Simulation summary

Measurements on CaZrO3 (Pnma) at ambient pressure find a volume of 12.87 Å³/atom (diffraction). With MACE-MPA-0 (machine-learned potential), we obtain for orthorhombic calcium zirconium oxide (at 4 GPa) an average volume per atom of 13 Å³/atom. Calculations on SnZnSe2 in R3m (at 4 GPa) with r2SCAN+D3(BJ) (remark: without LO-TO splitting) yield a highest Γ-point phonon frequency of 261 cm-1. Calculations on Ca3Mg2Ag in Cmmm with r²SCAN yield a silver electric field gradient (V_zz) of 1.37 ×10²¹ V/m² and a η_Q(Ag) of 0.32. With r2SCAN+rVV10, we obtain for CdInPS in R3m an average linear thermal expansion coefficient at 100 K of 0.7 10⁻⁶/K, an average linear thermal expansion coefficient at 200 K of 3.4 10⁻⁶/K, an average linear thermal expansion coefficient at 300 K of 4.4 10⁻⁶/K, an average linear thermal expansion coefficient at 400 K of 4.8 10⁻⁶/K, an average linear thermal expansion coefficient at 500 K of 5.0 10⁻⁶/K and an average linear thermal expansion coefficient at 700 K of 5.2 10⁻⁶/K. Calculations on CuZn2GaTe4 in I-42m with HSE06 yield a calculated energy band gap of 1.8 eV. With HSE06, we obtain for bromine replacing oxygen in amorphous zirconium-oxygen (33.3 at.% Zr and 66.7 at.% O) (remark: this method failed its lab check; a learned potential made the glass) a SD of the (+1/0) level above E_V over sites of 0.30 eV and a SD of the (0/-1) level above E_V over sites of 0.49 eV. Calculations on Mn3O4 in I41/amd with r2SCAN+U yield a C11 of 271 GPa, a C12 of 84.5 GPa, a C13 of 106 GPa, a C33 of 169 GPa, a C44 of 53.9 GPa and a C66 of 24.8 GPa. Calculations on dilute niobium replacing tantalum in α-ditantalum carbide with r²SCAN (remark: with a chemical potential of -0.64 eV for the replaced atom) yield a dissolution energy from the elemental solute of -0.47 eV. With PBEsol, we obtain for In3PSb2 in P3m1 a calculated highest occupied to lowest unoccupied eigenvalue gap of 0.000 eV. With r²SCAN, we obtain for La3Cu3In in Cmcm an ε_2 at 3 eV excluding the intraband (Drude) term of 7.5 and an ε_2 at 5 eV excluding the intraband (Drude) term of 6.5. Calculations on Y5AgSe8 in F-43m with r2SCAN and r2SCAN+rVV10 yield a static relative permittivity of 12. With MACE-MPA-0 (machine-learned potential), we obtain for Mn2Cu5Ni5 in Pmc2_1 (2 + 2 superlattice) a compression modulus of 142 GPa. Calculations on the fluorite-type PrH2(110)/hexagonal CaP(10-10) interface with r2SCAN+rVV10 yield a shortest distance across the interface of 2.44 Å and an interface dipole Δ of -0.50 eV. With r²SCAN, we obtain for Cs3Tl(SO4)2 in P-3m1 an average volume per atom of 20 Å³/atom. With r2SCAN+rVV10 with HSE06 band edges, we obtain for sulfur on the molybdenum site in ordered W0.5Mo0.5S2 in P-3m1 (in the growth that favours it most) (remark: further charges may be stable) a formation energy ΔE_f with the Fermi level at the center of the bandgap of 3.44 eV. Calculations on BiMgO2F in P4mm with r²SCAN (remark: signs depend on the cell's orientation) yield an ionic Pockels tensor component r33^ion of 1.33 pm/V, an ionic Pockels tensor component r51^ion of 2.60 pm/V and an ionic Pockels tensor component r13^ion of 0.91 pm/V. With PBE0, we obtain for the aluminum vacancy adjacent to interstitial hydrogen in alpha-aluminium oxide (remark: the host may rearrange around v_Al–H_i(+1)) a donor level (+/0) above E_v of 1.46 eV. Calculations on ordered Cd0.2Zn0.8O in Immm (+4.5% uniaxial strain along [010], other dimensions held) with LDA yield a strain energy per atom of 15.99 meV atom⁻¹ and a σ_uniaxial (tensile > 0) of 10.36 GPa. With r2SCAN+rVV10, we obtain for Ac3US7 in Cmcm a net spin moment of 0.0 μB/atom. With r2SCAN+rVV10 with HSE06 band edges, we obtain for carbon replacing antimony in aluminium antimonide (AlSb) (in the growth that favours it most) a formation energy ΔE_f with the Fermi level at the center of the bandgap of 1.43 eV. Calculations on TlLu(CO3)2 in C2/c with r²SCAN yield an E_form of -2.1 eV per atom. With HSE06 + SOC, we obtain for mobile holes (h⁺) in TeSe3O in P1 a maximum PF/τ at 300 K of 10 ×10¹⁰ W/(m K² s), a maximum PF/τ at 600 K of 16 ×10¹⁰ W/(m K² s) and a maximum PF/τ at 900 K of 16 ×10¹⁰ W/(m K² s). With r²SCAN, we obtain for a random solid solution of Cu0.875Ag0.125AlS2 in I-42d an energy of mixing of 6.0 meV atom⁻¹, an interaction parameter of mixing Ω_mix of 0.220 eV per shared site, a mass density of 3.56 g/cc and an excess volume relative to Vegard's law of -0.1 %. With r2SCAN+U+rVV10, we obtain for RbCrCl3 in P-1 an energy above hull (E_hull) of 0.0 meV atom⁻¹ and a mass density of 3.12 g/cc. With r²SCAN, we obtain for SiGe7 in P-4m2 (+3% uniaxial strain along [001], other dimensions held) a mean nearest-neighbor separation of 2.461 Å, a minimum first-shell distance around Ge of 2.439 Å and a d_max from Ge to its first coordination shell of 2.479 Å. Calculations on (NH4)4Rh(NO3)Cl6 in R32 with r2SCAN+rVV10 yield a Rh 4d PDOS per atom integrated over occupied states of 7.6, a centre of gravity of the occupied Rh 4d states with respect to the top of the valence band of -1.89 eV, an O 2p PDOS per atom integrated over occupied states of 4.5, a centre of gravity of the occupied O 2p states with respect to the top of the valence band of -4.16 eV, a N 2p PDOS per atom integrated over occupied states of 3.7 and a centre of gravity of the occupied N 2p states with respect to the top of the valence band of -8.33 eV. With HSE06, we obtain for SrScO3 in Pm-3m an average volume per atom of 14 Å³/atom. With r2SCAN+rVV10, we obtain for Cs3LaCe2Te6 in C2/m an electron effective mass along the b axis of 17 m_e and a m_e*[100] of 17 m_e. With r²SCAN, we obtain for TbHoZn2As2O2 in P4mm a Tb 5d PDOS per atom integrated over occupied states of 1.4, a centre of gravity of the occupied Tb 5d states with respect to the top of the valence band of -4.62 eV, a Ho 5d PDOS per atom integrated over occupied states of 1.4, a centre of gravity of the occupied Ho 5d states with respect to the top of the valence band of -4.65 eV, a Zn 3d PDOS per atom integrated over occupied states of 10 and a centre of gravity of the occupied Zn 3d states with respect to the top of the valence band of -7.56 eV. With r²SCAN, we obtain for BaPdHfSe3 in Cmcm an energy above hull (E_hull) of 98 meV atom⁻¹, a crystal binding energy relative to isolated atoms of 4.87 eV per atom, a mass density of 7.59 g/cc and a formation energy with SOC of -1.519 eV per atom. Calculations on NbBO4 in I41/amd with r²SCAN yield a pressure derivative of the band gap of 23.4 meV/GPa, a calculated bandgap volume deformation potential α_V of -6.40 eV, a calculated direct band gap deformation potential ∂E_g,dir/∂ln V of -6.05 eV and a K of 273 GPa. With r²SCAN, we obtain for Li3Cd2AuO6 in C2/m an energy separation between the two highest valence bands of 0.07 eV.